Formula; Symmetry; Case; expt.; Functional; Remark; Result
IrCuGa2; P4/mmm, tetragonal; -; -; PET-OMAD-S (machine-learned potential); -; formation enthalpy -0.23 eV/atom
NbReNi2B2; Pmc2_1, orthorhombic; -; -; PBE; -; total magnetic moment per atom 0.00 Bohr magnetons per atom
PdPtTe2; R3m, rhombohedral; -; -; LDA; doubtful: it includes the strain energy of another functional's geometry; formation enthalpy -0.31 eV/atom
AlBNP; P3m1, trigonal; ε = -1.5% along [1-100], all other strain components zero; -; PBEsol; -; calculated direct band gap 1.202 eV
CuAu-ordered copper aluminium diselenide; P-4m2, tetragonal; -; CuAlSe2 (chalcopyrite, I-42d): band gap 2.67 eV (298 K); r²SCAN; -; calculated direct gap Eg^dir 1.18 eV
ZrCoC2; Amm2, orthorhombic; -; -; a learned potential, Reuss's bound at 300 K, on a structure that the potential relaxed and DFT didn't; -; Reuss bulk modulus at 300 K from a machine-learning interatomic potential 214.7 GPa
Rb4I3F; Pm-3m, cubic; -; -; PBEsol; -; "⟨ε∞⟩ 2.636; long-wavelength refractive index n∞ averaged over polarisation directions 1.624; optical birefringence (extraordinary minus ordinary) 0.000"
pyrite-type CdS2; Pa-3; +1% uniaxial strain along [111]; -; PBEsol; -; ε(0) 14.4
Ca2InTaO6; P2_1/c, monoclinic; -; -; HSE06; -; calculated E_gap 5.66 eV
baddeleyite-type hafnium dioxide (001) surface; -; film 5.2 angstroms in thickness; HfO2 (phase not stated): surface electron affinity 2.5 eV; HSE06@PBE; -; CBM depth below vacuum 2.25 eV
L11 NiCu; R-3m; -; Cu0.5Ni0.5 (alloy, Fm-3m): Young's modulus 200 GPa (film, homogeneous annealed foil, (111) texture, in-plane, microtensile test); PET-OMAD-S (machine-learned potential); -; "VRH shear modulus G 75.84 GPa; Hill Young's modulus EH 200.8 GPa; elastic stiffness c11 327.4 GPa; elastic stiffness c12 136.8 GPa; elastic stiffness c13 111.4 GPa; elastic stiffness c33 334.0 GPa"
CaAlSiH; P3m1, trigonal; -; -; HSE06@PBE; -; calculated E_gap 0.78 eV
HfNiOsB; Pmma, orthorhombic; -; -; r²SCAN; -; formation enthalpy -0.67 eV/atom
Li2Mn3Te2O12; R-3, rhombohedral; -; -; r²SCAN; -; formation enthalpy -1.74 eV/atom
ferroelectric lithium tantalate; -; -; volume 10.56 Å³/atom (diffraction); PBE; -; atomic volume 10.7 A^3/atom
V3Mo3P2; I222; -; -; r²SCAN; -; rms Fermi velocity 2.08 10⁵ m/s